First-principles data

At the r²SCAN+D4 level, ZnC5PO3NH6Cl2 in P2_1/c shows an E_f of -0.73 eV/atom.
According to PBEsol, Na2InYIBr5 in P1 has an elastic Debye temperature θD of 119.6 K.
At the r²SCAN level, LuBi2O4Cl in P4/mmm shows an electron Fröhlich coupling constant of 1.43, a binding energy of the electron polaron of 69 meV, a polaronic electron mass of 0.37 m0 and an averaged LO-phonon energy ELO of 48 meV.
According to r²SCAN+rVV10 with HSE06 band edges, Ge vacancy in CdIn2GeAs4 in I-42m has a (2+/0) thermodynamic transition level above the valence band edge of 0.08 eV and a (2+/0) thermodynamic transition level below the conduction band edge of 0.39 eV.
According to PBEsol, Pu4BiN3 in Pm-3m has a B0 of 109 GPa.
At the r²SCAN level, Sc6SbAs3P2 in C2/m shows a density of states at the Fermi energy including spin-orbit interaction of 0.13 per eV per atom.
At the r²SCAN+rVV10 level, P63/mmc Ru(0001) on Fm-3m KBr(100) (remark: this method failed a lab check: work of separation) shows a work of separation (WoS) of 0.51 J m⁻².
At the r²SCAN level, CaPtCu in Imma shows a CIE L* of 79, a CIELAB red-green coordinate a* of 3, a b* (CIELAB color) of 1 and a CIELAB chroma of 3.
At the HSE06 level, the (110) Ca2MgCrN4 surface in Pmn2_1 (Mg termination above CaN, from the bulk band edges) shows an E_vac − E_CBM of 0.41 eV.
According to r²SCAN + SOC, n-type carriers in BaAs2F8 in C2/m has a Seebeck coefficient at 900 K and a carrier concentration of 1e+18 cm⁻³ of -755 μV/K, a Seebeck coefficient at 900 K and a carrier concentration of 1e+19 cm⁻³ of -556 μV/K, a Seebeck coefficient at 900 K and a carrier concentration of 1e+20 cm⁻³ of -358 μV/K and a Seebeck coefficient at 900 K and a carrier concentration of 1e+21 cm⁻³ of -163 μV/K.
According to r²SCAN, the (130) surface of LaNiIn4 in Cmcm (no spin) has an E_surf of 0.90 J m⁻².
At the r²SCAN level, the Cr/InAs(001) contact shows an interface energy E_int of 1.41 J m⁻².
At the r²SCAN shifted to the HSE06 gap level, Mg3PoO6 in R-3 shows an absorption threshold for vertical transitions at α = 1 μm⁻¹ of 3.48 eV, a calculated energy difference ΔE (absorption onset minus band gap) of 0.32 eV, an absorption threshold for vertical transitions at α = 10 μm⁻¹ of 3.92 eV, an α_dir(589 nm) of 0.00 per μm and an ideal solar conversion efficiency of a 0.5 micron thick PV cell without phonon-assisted absorption of 1.2 %.
According to HSE06, aluminum replacing zinc (AlZn) in ilmenite-type ZnGeO3 in R-3 has a (+/0) thermodynamic transition level above the valence band edge of 4.40 eV and a donor ionization energy (+/0) of 0.02 eV.
According to r²SCAN, the (110) surface of Er2RuIr in P4/mmm has an E_surf of 1.82 J m⁻².
At the HSE06 level, a pair made of an oxygen substitutional and a magnesium substitutional (OC–MgC) in C in Fd-3m (remark: shallow levels aren't counted) shows an upper limit of the stable charge-state range of 2 e and a lowest stable charge state of -2 e.
In the lab, unstrained CdS (greenockite, P63mc) shows a band gap of 2.4 eV. According to DD-RSH-CAM, rock salt CdS in Fm-3m ([001] axis strained uniaxially by +1.5%) has a calculated band-gap energy of 1.47 eV.
According to r²SCAN+D3(BJ)-ATM, LiYTe2 in I41/amd has a lowest zone-center optical phonon frequency (negative if imaginary) of 52.91 cm-1.
At the r²SCAN level, YScCu2Ga2 in P-3m1 shows a Cu-site Vzz of 4.25 ×10²¹ V/m², a quadrupole asymmetry parameter for copper of 0.00, an absolute value of eQV_zz/h at the copper nucleus of 22.6 MHz, a highest NQR transition frequency for Cu of 11.3 MHz, a Ga-site Vzz of 9.27 ×10²¹ V/m² and a quadrupole asymmetry parameter for gallium of 0.00.
According to r²SCAN+rVV10, P6_3/mmc Co(10-10) grown on Fm-3m BaSe(100) (remark: this method failed a lab check: work of separation) has a work of separation (WoS) of 1.01 J m⁻².
According to r²SCAN, SrGaF5 in I4/m has a basal-plane hole effective mass of 26 m0 and a mh* (∥ c) of 7.6 m0.
In the lab, unstrained TiGe2 (Fddd) shows a volume of 15.97 Å³/atom (diffraction). According to r²SCAN+SOC, C54 TiGe2 (biaxially strained by -0.5% in the (001) plane) has a volume of 15.7 Å³ per atom.
According to r²SCAN+rVV10, P6_3/mmc Ti2GaC(0001) grown on R-3m SmSI(0001) has a d_min (film–substrate) of 2.71 Å and a dipole-induced potential shift at the interface of 0.75 eV.
At the r²SCAN level, NiIrSn2 in P-3m1 shows an imaginary part of the interband dielectric function at 3 eV of 9.0 and an imaginary part of the interband dielectric function at 5 eV of 11.
According to r²SCAN, Sc2IrAgGa4 in Amm2 has a bare intraband plasma frequency ħω_p of 3.75 eV, a minimum unscreened plasma energy over polarizations of 3.01 eV, an energy of the lowest plasmon mode of 14.71 eV, an absorptance averaged over the solar spectrum in the opaque limit of 45 %, a luminous transmittance T_lum for a 10 nm thin film of 25 % and a hyperbolic spectral bandwidth Δ(ħω) of 0.00 eV.
According to r²SCAN+rVV10 with HSE06 band edges, a carbon vacancy (VC) in C14H12Ag2N8S2 in Aea2 (Wyckoff position 8b (0.03, 0.22, 0.34), chemical potentials fixed by the host's decomposition products) has a formation energy (EF = Eg/2) of 1.55 eV.
At the r²SCAN level, Y2ZnIn in Fm-3m shows an average Bader volume of Y of 18.1 Å³, an average Bader volume of Zn of 27.1 Å³ and an average Bader volume of In of 35.5 Å³.
According to r²SCAN, CsBi(CO3)2 in C2/c has a splitting of the top two valence bands of 0.00 eV.
According to r²SCAN, Fe3Ni4Sb4 in P-43m (elements: metals) has a formation energy E_f of the most favorable swap defect between two different elements of 0.79 eV.
According to r²SCAN+rVV10, KPuBr6 in R-3 has a DOS effective mass md* of the conduction band of 26 m0, a NC (300 K) of 3.4e+21 cm⁻³, a splitting between the lowest CB and the next like-spin CB of 0.07 eV, a mh of 9.2 m0, a mh* (DOS) of 9.5 m0 and a valence-band effective DOS at 300 K of 7.3e+20 cm⁻³.
At the r²SCAN+rVV10 level, P6/mmm NdGa2(10-11) grown on Fm-3m Cu(110), coincidence cell 3 shows a work of separation (WoS) of 2.47 J m⁻², a d_min (film–substrate) of 2.32 Å and a work function of NdGa2 minus that of Cu of -0.614 eV.
At the r²SCAN level, CaBe2N2 in I4/mcm (calculated at 600 K) shows a median speed of the phonons responsible for heat conduction along the easiest heat-flow direction of 4.8 km/s and a median lifetime of the phonons responsible for heat conduction along the easiest heat-flow direction of 1.0 ps.